## BaCuFS (#129), S monovacancy (V_{S})
r2SCAN with HSE06 band edges results
remark: further charges may be stable
transition level (+2/0) above Ev: 0.79 eV
transition level (+2/0) below Ec: 1.98 eV

## Pt₃Tm (#221)
r2SCAN+D4 results
formation energy from the elements: -1.17 eV/atom
expt.: formation enthalpy -364.4 kJ/mol, or -0.9442 eV/atom (powder, direct synthesis calorimetry)

## Mo₂S₂Se₄W (#8), uniaxial strain ∥ [010]: +2.4%
PET-MAD-S 1.6+D3(BJ) (machine-learned potential) results
lowest q = 0 optical phonon frequency ν_opt (minus sign if imaginary): 94.68 cm⁻¹

## Ge₂HfTa₂Zr (#107)
mBEEF results
volume per atom: 17.9 A^3/atom

## Ag₂GeHgS₃Se (#8), negative charge carriers (e⁻)
r2SCAN + SOC results
remark: The undoped crystal's own electrons and holes change the coefficient by 10 μV/K or more up to 10¹⁸ per cm³ at 600 K and up to 10¹⁹ at 900 K, and the second set's often at heavier doping and lower temperature too. Those values hang on the gap, and on giving electrons and holes the same relaxation time. r2SCAN usually makes a gap too narrow. HSE06 gives these bands a gap of 1.04 eV
max. power factor/τ (Seebeck magnitude ≥ 100 μV/K, T = 900 K): 6.5 ×10¹⁰ W/(m K² s)

## Ba2SrMn2O8 (R-3m)
HSE12 results
magnetic moment per atom: 0.31 μ_B/atom

## Br₄GaIPb (#12)
r2SCAN+rVV10 results
calculated smallest direct gap including spin–orbit coupling (SOC): 2.61 eV

## Rh(001) on CaO(001) (rock salt structure)
r2SCAN+rVV10 results
film–substrate separation: 2.46 Å

## N₄Nb₂TaV (#156), (11-20) slab, film 5.8 angstroms in thickness
r²SCAN results
density of states within about 0.2 eV of the Fermi energy: 0.383 states/eV per atom
degree of spin polarisation around EF: 20.38 %
maximum site-projected spin moment: 1.051 μ_B

## Cl₁₂Na₅U₂ (#2)
r2SCAN+U results
mean Bader charge on sodium atoms: 0.89 e
mean Bader charge on uranium atoms: 2.33 e
mean Bader charge on chlorine atoms: -0.76 e

## Sc₂Sn₅ (#59)
r²SCAN results
N(EF) including spin-orbit coupling: 0.39 per eV per atom

## NiAl2O4 (P4122)
r2SCAN+U results
magnetic moment per atom: 0.00 μ_B/atom

## alpha-Sm (R-3m)
r²SCAN results
(ρλ)_max (worst transport axis): 17.5 ×10⁻¹⁶ Ω m²

## Ba₂Bi₃Pd (#25)
r2SCAN+rVV10 results
(ρλ)_max (worst transport axis): 49.5 ×10⁻¹⁶ Ω m²

## CdLi₂MgP₂ (#122)
r²SCAN results
D_calc: 3.21 g/cm^3
energy above the lowest-energy combination of other phases: -1 meV per atom
cohesive energy of the solid: 2.85 eV/atom

## Hf3Fe2In3 (P-62m)
r²SCAN results
interband ε2 at 3 eV: 16
interband ε2 at 5 eV: 9.8

## CoLa₈NiRh₂ (#65)
r²SCAN results
ħω_p (intraband, unscreened): 2.66 eV
minimum Drude plasma frequency over polarization directions: 2.36 eV
ħω of the lowest plasmon: 9.83 eV
−ε′/ε″ (633 nm): 0.35
absorptance averaged over the solar spectrum in the opaque limit: 44 %
visible light transmission (VLT) through a 10 nm film: 33 %

## Cl₈HgNa₆ (#225)
r²SCAN results
elastic modulus c11: 45.7 GPa
elastic modulus c12: 11.3 GPa
elastic modulus c44: 11.3 GPa

## MnNaS₃Ti (#2)
HSE06 results
calculated smallest valence-to-conduction band separation at the same k-point: 1.75 eV

## GeSi₂ (#63)
r²SCAN results
volume per atom: 20.9 A^3/atom

## Fe₅Ni (#65)
r²SCAN results
shear elastic modulus: 77.8 GPa
Young's modulus: 205 GPa
Poisson coefficient: 0.32
D_calc: 8.05 g/cm^3
B: 185 GPa
universal anisotropy: 1.1

## FeK₃O₄ (#62)
r2SCAN+U results
average spin moment per Fe atom including induced moments: 3 μ_B

## AtFRa (#129), (100) slab, film 9.6 angstroms in thickness
r²SCAN results
E_surf: 0.34 J/m^2

## Li2AgAl2 (R-3m)
r²SCAN results
volume per atom: 15.2 A^3/atom

## Nb2O2(SO4)3 (Pna21), interstitial Li
r2SCAN with HSE06 band edges results
donor level (+1/0) above Ev: 3.87 eV
donor ionization energy (+1/0): 0.88 eV

## SiS2F12 (R-3)
HSE06 results
calculated band-gap energy: 7.19 eV

## As₄Ba₃Mo₂ (#65)
r²SCAN results
formation energy from the elements: -0.91 eV/atom

## IrRhSr₆ (#12)
r2SCAN+rVV10 results
mean Bader charge on strontium atoms: 0.93 e
mean Bader charge on rhodium atoms: -2.73 e
mean Bader charge on iridium atoms: -2.86 e

## La2Pd2O7 (Fd-3m)
r2SCAN shifted to the HSE06 gap results
static refractive index n(0): 2.64
ε_inf: 6.98
real part of the complex refractive index at 589 nm: 2.90
optical absorption edge at 1 μm⁻¹ (direct transitions only): 2.67 eV
calculated optical absorption onset relative to Eg: 0.63 eV
optical absorption edge at 10 μm⁻¹ (direct transitions only): 3.08 eV

## Cl₈Cs₃K₃Mn (#166)
HSE06 results
calculated smallest valence-to-conduction band separation at the same k-point: 4.88 eV

## Ag₂GeHgS₄ (#121)
r2SCAN + SOC results
remark: The undoped crystal's own electrons and holes change the coefficient by 10 μV/K or more up to 10¹⁸ per cm³ at 600 K and up to 10¹⁹ at 900 K, and the second set's often at heavier doping and lower temperature too. Those values, of which some even have their sign reversed, hang on the gap, and on giving electrons and holes the same relaxation time. r2SCAN usually makes a gap too narrow. HSE06 gives these bands a gap of 1.22 eV
undoped Seebeck coefficient at room temperature: -682 μV/K
undoped Seebeck coefficient at 600 K: -327 μV/K
undoped Seebeck coefficient at 900 K: -216 μV/K

## Ca₃HfPt₄ (#123)
r²SCAN results
(ρλ)_max (worst transport axis): 24.4 ×10⁻¹⁶ Ω m²